Within DFT-HSE06, a nearest-neighbor Hf(Al)–Ti(Al) pair in AlN (remark: another spin is within 0.1 eV) is found to have a net spin moment (charge -1) of 3 μB.

Within optB88-vdW, In5N2P2As (Imm2) is found to have a theoretical band gap of 0.0 eV.

Within DFT-r2SCAN, famatinite (Cu3SbS4) (ε_biax = +2.4% in the (100) plane) (remark: without LO-TO splitting) is found to have a highest zone-center phonon frequency of 306 cm⁻¹. In the lab, Cu3SbS4 (I-42m) shows a highest zone-centre phonon of 340 cm⁻¹ (nanostructure, micro-Raman).

Within DFT-r2SCAN, V3Pd2Pt (P4/mmm) is found to have a volume of 14 Å³ per atom.

amorphous La63Ti37 oxide was studied in r²SCAN+rVV10 (remark: a learned potential made the glass), where its density equals 5.53 g/cm³.

Within r²SCAN+rVV10, Nd5CuBi3 (P63/mcm) (remark: 4f moments left out) is found to have a log moment slope with log volume of 4.14 and a hydrostatic bulk modulus of 62.5 GPa.

KGa(CO3)2 (R-3, rhombohedral) was studied in DFT-HSE06, where its theoretical least direct gap equals 6.66 eV and its theoretical band gap with spin-orbit coupling equals 5.91 eV.

Within DFT-r2SCAN, NiRhB (Fdd2, orthorhombic) is found to have a states at the Fermi level of 0.51 per eV per atom.

Within DFT-r2SCAN, KMg2Cd2P3 (R-3m, rhombohedral) (cell parameters taken from KMg2Cd2As3) is found to have a lowest optical phonon at the zone centre (negative if imaginary) of 48.67 cm⁻¹.

Within DFT-r2SCAN, Ca3GaAlGe2 (Imm2, orthorhombic) is found to have a shear modulus of 38.9 GPa, a Young's modulus of 93.5 GPa, a Poisson ratio of 0.20, a density of 3.53 g/cm³, a hydrostatic bulk modulus of 51.0 GPa and a universal anisotropy index of 0.26.

RhIrZn4Si2 (P-6m2) was studied in DFT-r2SCAN, where its volume equals 15 Å³ per atom.

Mg2GaSbN4 (Pmn21) was studied in a calculation of effective masses (r²SCAN on HSE06's structure, without spin-orbit coupling), where its density-of-states mass of the electrons equals 0.20 mₑ, its density-of-states mass of the holes equals 3.68 mₑ, its mean hole mass equals 1.74 mₑ, its electrons' least distance to the next band, among the states near their edge equals 1.87 eV, its electron mass in the lightest direction equals 0.18 mₑ and its electron mass in the heaviest direction equals 0.23 mₑ.

Within r²SCAN+rVV10, K2LiPaS4 (P2/m, monoclinic) is found to have a band centre from the valence band top (filled shells, S 3p) of -1.41 eV.

Holes in Ba2CdAs2 (Cmc21, orthorhombic) was studied in r²SCAN with spin–orbit coupling (remark: The undoped crystal's own electrons and holes change the coefficient by 10 μV/K or more up to 10¹⁸ per cm³ at 900 K, and the second set's often at heavier doping and lower temperature too. Those values hang on the gap, and on giving electrons and holes the same relaxation time. r2SCAN usually makes a gap too narrow. HSE06 gives these bands a gap of 1.03 eV), where its highest power factor over relaxation time (with a coefficient of at least 100 microvolt per K, 300 K) equals 3.5 ×10¹⁰ W/(m K² s).

B2AsSb (R3m) (-1.5% uniaxial strain along [1-100]) was studied in SOGGA, where its volume equals 15 Å³ per atom.

Within DFT-r2SCAN, MnSb2S4 (Pnma, orthorhombic) is found to have a sizes of spin moments (with spin-orbit coupling, Mn) of 4.28 μB.

Sc2TaWC4 (P2/m, monoclinic) was studied in DFT-r2SCAN, where its elastic constant (C11) equals 534 GPa, its elastic constant (C12) equals 122 GPa, its elastic constant (C13) equals 129 GPa, its elastic constant (C22) equals 533 GPa, its elastic constant (C23) equals 130 GPa and its elastic constant (C33) equals 494 GPa.

Within DFT-r2SCAN, Ti3Nb2Rh (Cmmm, orthorhombic) is found to have an absorption of a small sphere in water (400 to 700 nm) of 12 μm²/μm³ and an absorption of a small sphere in water (700 to 1350 nm) of 3.9 μm²/μm³.

The point defect Ce(Mg) in wolframite-type MgWO4 (P2/c, monoclinic) was studied in r²SCAN with HSE06 band edges (remark: further charges may be stable), where its transition level above valence band (+2/+1) equals 2.94 eV, its transition level below conduction band (+2/+1) equals 1.90 eV, its transition level above valence band (+1/0) equals 4.27 eV and its transition level below conduction band (+1/0) equals 0.57 eV.

Within r²SCAN+rVV10, SrO2 (C2/c, monoclinic) is found to have a net magnetic moment of 0.0 μB per atom.

SrCuGa (P213, cubic) was studied in r²SCAN+rVV10, where its net magnetic moment equals 0.0 μB per atom.

Sr2ZnSnN (P21/m, monoclinic) was studied in r²SCAN+rVV10, where its absorption of a small sphere in water (400 to 700 nm) equals 18 μm²/μm³ and its absorption of a small sphere in water (700 to 1350 nm) equals 4.7 μm²/μm³.

hexagonal NbB2 was studied in DFT-r2SCAN, where its electrons per atom (filled shells, Nb 4d) equals 4.1, its band centre from the Fermi level (filled shells, Nb 4d) equals -4.56 eV, its electrons per atom (filled shells, B 2p) equals 2.5 and its band centre from the Fermi level (filled shells, B 2p) equals -6.24 eV.

Within HSE06 with spin–orbit coupling, the In0.375Al0.625As0.6875P0.3125/In0.0625Al0.125Ga0.8125As heterojunction grown on GaAs(001) is found to have an electron barrier from the first layer into the second of -0.160 eV, a hole barrier from the first layer into the second of -0.331 eV, a theoretical first layer's gap of 1.850 eV and a theoretical second layer's gap of 1.359 eV.